Computed values

Compound	Space group	System	measured	Method	Volume per atom [Å3/atom]
Sn3Se5	P21/m	-	-	r2SCAN+rVV10	27.0
Co1 Ni1	P$\bar{3}$m1	-	-	PBEsol	10.4
Ac2 Sb1 Te6 Tl3	C2/m	-	-	r2SCAN+rVV10	37.7
Hf1 N3 Nb1 Zr1	P3m1	-	-	r²SCAN	11.5
Nd1 Th5	P4/mmm	-	-	r²SCAN	32.5
Cs2 Mo3 S3 Se3 W3	P$\bar{6}$	-	-	r2SCAN+rVV10	24.5
Al2 C6 Cl10 N2 S4	P$\bar{1}$	at a pressure of 1.5 GPa	Al2 C6 Cl10 N2 S4 (P-1) at ambient pressure: volume = 22.63 Å³/atom (293 K, diffraction)	rVV10	20.0
Al1 Cu2 O1 Se3 Tl1	P1	-	-	r2SCANh	20.3